DFT results

Calculations on FeYI in P63/mmc with r²SCAN+rVV10 yield a mass density of 5.71 g/cc, a decomposition energy ΔE_d (compound minus competing phases) of 82 meV per atom, a cohesive energy of 4.26 eV atom⁻¹ and a N(E_F) of 0.36 per eV per atom. With HSE06, we obtain for IrMgCaH5 in P4/nmm a calculated min. direct gap of 2.22 eV. Calculations on Co8Fe4Ge3Si in Pm-3m with r2SCAN yield an average volume per atom of 11.4 Å3/atom. With LDA, we obtain for AlCuAgZr in P4mm a N(E) within ~0.2 eV of E_F of 0.633 states/eV per atom and a Fermi velocity averaged over the Fermi surface of 4.397 10⁵ m/s. With r2SCAN, we obtain for Pd2Rh2Gd2P3 in I-4m2 an E_form of -1.18 eV atom⁻¹. With mBJ, we obtain for Zn4CdMg3O8 in Pm a hole effective mass (harmonic mean over directions) of 1.542 m0. Calculations on CsGeBr3 in P4mm with r²SCAN+rVV10 yield a mass density of 4.39 g/cc, a decomposition energy ΔE_d (compound minus competing phases) of 5 meV per atom and a cohesive energy of 3.09 eV atom⁻¹. Calculations on YPd2Cd in Fm-3m with r2SCAN yield a bulk modulus B_0 of 108 GPa. Calculations on RuSrO3 in Imma with r2SCAN yield a maximum on-site magnetic moment of 1.12 μB, a volume magnetization μ_0M of 0.38 T, an absolute value of the spin polarization at E_F of 100 % and an energy gain of the FM state over the most stable alternative spin configuration of 81 meV per magnetic atom. Measurements on RuSrO3 (Pnma) find an ordered moment of 1.4 μB (for Ru, neutron powder diffraction). Measurements on RuSrO3 (orthorhombic perovskite, Pnma) find a saturation magnetisation of 0.201 T (low-temperature value). Calculations on NbTaO3Cl4 in P1 with r²SCAN+D4 yield a net magnetic moment μ of 0.00 μB/atom. With r2SCAN, we obtain for the (111) surface of NaPb3 in Pm-3m (14.0 Å film) a N(E) within ~0.2 eV of E_F of 0.387 states/eV per atom. Calculations on Mg3Pb3S2Se4 in P4mm with PBE yield an average volume per atom of 25.1 Å3/atom. With r²SCAN+U, we obtain for Ti3Fe3O10 in Cm a mass density of 4.23 g/cc and a decomposition energy ΔE_d (compound minus competing phases) of 16 meV per atom. With linear response in PBEsol, we obtain for Pd3AgO3 in Pmm2 a λ_ep of 0.30. Calculations on AlPdLi2 in F-43m with PBEsol yield an electrical resistivity at 300 K of 7.4 uOhm cm. Calculations on VFe2Be in Fm-3m with r2SCAN yield a mass density of 6.98 g/cc, a decomposition energy ΔE_d (compound minus competing phases) of 134 meV per atom, a cohesive energy of 4.49 eV atom⁻¹ and a N(E_F) of 0.71 per eV per atom. With PBE, we obtain for Y2C in R-3m (+3% biaxial strain in the (0001) plane) a N(E) within ~0.2 eV of E_F of 1.006 states/eV per atom, a Fermi velocity averaged over the Fermi surface of 1.955 10⁵ m/s, an E_strain of 22.39 meV per atom and a mean in-plane stress σ_∥ (positive = tensile) of 4.959 GPa. With r2SCAN, we obtain for Pd2ScSb in Fm-3m a net magnetic moment μ of 0.00 μB/atom. Calculations on Mn7Ti6H2 in C2/m with r2SCAN yield a mass density of 5.68 g/cc, a cohesive energy of 3.87 eV atom⁻¹ and a N(E_F) of 0.64 per eV per atom. With HSE06, we obtain for AgErTe2 in P3m1 (remark: 4f levels left out) a calculated min. direct gap of 2.49 eV. Calculations on rock-salt RbCl in Fm-3m with HSE06 yield an average volume per atom of 36.9 Å3/atom. In the lab, it shows a volume of 35.63 Å³/atom (diffraction). With HSE06, we obtain for Ra2IBrF2 in P4/nmm a calculated band gap of 5.05 eV. Calculations on B3 AlP (+2% [111] uniaxial strain, lateral dimensions fixed) with PBEsol yield a mean nearest-neighbour distance of 2.383 angstrom, a smallest first-neighbour distance of aluminum of 2.383 angstrom and a longest Al bond length in the first coordination shell of 2.401 angstrom. With r2SCAN, we obtain for Fe4CuNa3O8 in P1 a net magnetic moment μ of 0.00 μB/atom. Calculations on NbTiN2 in P4/mmm (+2.4% (110) biaxial strain, out-of-plane dimension fixed) with PBEsol yield a calculated band gap of 0.00 eV. With MACE-MPA-0+D3(BJ) (machine-learned potential), we obtain for a two-dimensional crystal of ordered GaTe0.5Se0.5 in P3m1 (3 ML) a cleaving energy of 0.33 J m⁻². Calculations on TeO2 in Pca21 with HSE06 yield an average volume per atom of 16.1 Å3/atom. In experiments on TeO2 (P41212), the volume is 14.66 Å³/atom (diffraction). Calculations on AlBeB in F-43m with r2SCAN yield a mass density of 2.56 g/cc, a cohesive energy of 4.61 eV atom⁻¹ and a N(E_F) of 0.01 per eV per atom. Calculations on VF4 in P21/c with r²SCAN+U yield an average volume per atom of 12.8 Å3/atom. In experiments on it, the volume is 12.83 Å³/atom (diffraction). With PET-MAD-S 1.6 (machine-learned potential), we obtain for WTiN in P3m1 an E_form of -0.86 eV atom⁻¹. Calculations on fcc Cu with PBEsol yield an elastic constant C44 of 91.71 GPa, a Hill-averaged Poisson ratio of 0.341, a polycrystalline P-wave velocity of 5.111 km/s, a v_t (polycrystal) of 2.511 km/s and an elastic-constant Debye temperature T_D of 373.5 K. When Cu (Fm-3m) is measured, the C44 is 75.4 GPa (at room temperature, by averaging published measurements, on single crystals), the Poisson's ratio is 0.34 (polycrystal, 295 K), the longitudinal speed of sound is 5.01 km/s (approximate), the transverse speed of sound is 2243 m/s (polycrystal, unstressed, polarised parallel to later stress axis, EMAR) and the Debye temperature is 310 K (fcc, approximate, temperature dependent). Calculations on a two-dimensional crystal of CdCl2 in R-3m (layer number N = 1) with r²SCAN+D3(BJ) (remark: doubtful: it includes the strain energy of another functional's geometry) yield an E_form of -1.35 eV atom⁻¹.